trigonal La₂Au₆Tl (space group P-3m1) / PET-MAD-S 1.6 (machine-learned potential) / mean atomic volume: 23.0 A^3/atom
Fe4Co2PtNi3 (space group Amm2) / PET-OMat-S (machine-learned potential) / mean atomic volume: 11.7 A^3/atom
triclinic CaGdTh(PO₄)₃ (space group P1) / r²SCAN / mean atomic volume: 11.9 A^3/atom
tetragonal ordered Sn₀.₅Ge₀.₅Se₂ (space group I-4), (1,1) superlattice / GGA-PBEsol / mean atomic volume: 28.6 A^3/atom
triclinic C₃₄H₄₂N₆NiS₄ (space group P-1), pressurized to 1 GPa / r2SCAN+D3(BJ) / mean atomic volume: 9.2 A^3/atom [experiment: C34H42N6NiS4 (P-1) at ambient pressure: volume 10.96 Å³/atom (296 K, diffraction)]
trigonal SrMg₂P₂O₈ (space group P-3) / GGA-PBEsol / mean atomic volume: 14.3 A^3/atom
zinc-blende AlP, uniaxial [111] strain of +1.2% / r2SCAN+D3(BJ)-ATM / mean atomic volume: 20.5 A^3/atom
rhombohedral C₃H₁₂GaN (space group R3m) / r2SCAN+D3(BJ) / mean atomic volume: 9.0 A^3/atom [experiment: volume 9.78 Å³/atom (150 K, diffraction)]
Ba3Pt2O9 (space group R-3c) / r²SCAN / mean atomic volume: 14.5 A^3/atom
orthorhombic CaZn₇Sn₁₆O₄₀ (space group Fmm2) / r2SCANh / mean atomic volume: 13.1 A^3/atom
trigonal Al₂B (space group P-3m1) / r2SCAN+SOC / mean atomic volume: 12.6 A^3/atom
KNaCu2Se2 (space group P-3m1) / r²SCAN / mean atomic volume: 21.9 A^3/atom
monoclinic KMgCuS₂ (space group P2/c) / HISS / mean atomic volume: 24.2 A^3/atom
orthorhombic NdCoGa (space group Pnma) / r²SCAN / mean atomic volume: 19.4 A^3/atom
rhombohedral BaB₂PbO₆ (space group R-3), ε_biax = +3% in the (10-10) plane / r²SCAN / mean atomic volume: 14.2 A^3/atom
orthorhombic Ta₂SiB₂ (space group Pmmn) / r²SCAN / mean atomic volume: 11.4 A^3/atom